Compound, Space group, System, Theory, Remark, Average volume per atom [Å³/atom], experiment
poitevinite (CuSO4·H2O), -, -, r2SCAN+U, -, 9.8, "volume 9.69 Å³/atom (100 K, diffraction)"
Fe8Hf3Mg, "R3m, #160", -, PBEsol, -, 13.3, -
SnBa3P3, "Pnma, #62", -, r2SCAN+rVV10, -, 31.4, -
Mg2GeTe4, "I-42m, #121", -, SevenNet-l3i5+D3(BJ) (machine-learned potential), doubtful: it relaxed to a cell whose proportions differ from the given one's by over 8%, 33.2, -
VZr2HfN2, "Amm2, #38", -, PBEsol, -, 14.2, -
Y2Cu2Sn, Cmmm, -, r2SCAN, -, 21.2, -
Tl2Mg5, "Ibam, #72", -, r2SCAN, -, 22.9, -
Ga3In3N5As, "P3m1, #156", -, SevenNet-0 (machine-learned potential), -, 15.8, -
PdNiMgSrSi2, "P2/m, #10", 1 + 1 superlattice, r2SCAN, -, 18.4, -
Pt2Te3, "R-3m, #166", -, r2SCAN+rVV10, -, 24.0, volume 23.54 Å³/atom (diffraction)
Al2RuMg, "Fm-3m, #225", -, r2SCAN, -, 14.7, -
In3La2N5, "R-3m, #166", -, r2SCAN, -, 14.8, -
In3CoSr2, "P6_3/mmc, #194", -, r2SCAN, -, 26.2, -
pyrite-type silicon diphosphide, "Pa-3, #205", -, r2SCAN0, -, 15.3, volume 15.36 Å³/atom (diffraction)
PuK2CsBr6, "P2_1/c, #14", -, r2SCAN+U, -, 40.6, -
MoRh6Ga, P4/mmm, -, r2SCAN+D3(BJ), -, 13.7, -
Tl4As3Bi, "P-43m, #215", -, LDA, -, 31.3, -
B2CTe, "I-42d, #122", -, r2SCAN, -, 11.5, -
MnFe4Ni15, P4/mmm, -, MEAM (force field), -, 11.2, -
CdSr2BaO4, "Cmcm, #63", -, r2SCAN, -, 17.8, -
BiCs3Te3, "Cmce, #64", no spin, r2SCAN+rVV10, -, 51.6, -
InZnMg, "P-62m, #189", -, r2SCAN-L, -, 20.2, -
Sc4S4TeSe, Imm2, -, MACE-MPA-0+D3(BJ) (machine-learned potential), -, 30.6, -
Zn4Se3S, P-43m, -, r2SCAN, -, 21.9, -
CuRh2B, "Cmcm, #63", -, r2SCAN, -, 11.5, -
AuNb3, "Pm-3n, #223", -0.75% uniaxial strain along [001], r2SCAN, -, 17.7, unstrained AuNb3 (Pm-3n): volume 17.66 Å³/atom (diffraction)
GaAuMg2La, "I4mm, #107", -, r2SCAN, -, 23.0, -
B2 AlIr, -, -0.75% uniaxial strain along [001], OFR2, -, 13.3, -
MnK2CsH6, "I4/mmm, #139", -, r2SCAN, -, 15.9, -
YNbCo, Pnma, -, r2SCAN, -, 19.1, -
MnLi2H5, "Pmn2_1, #31", -, r2SCAN, -, 6.8, -
Y4CN, Imma, -, r2SCAN, -, 21.9, -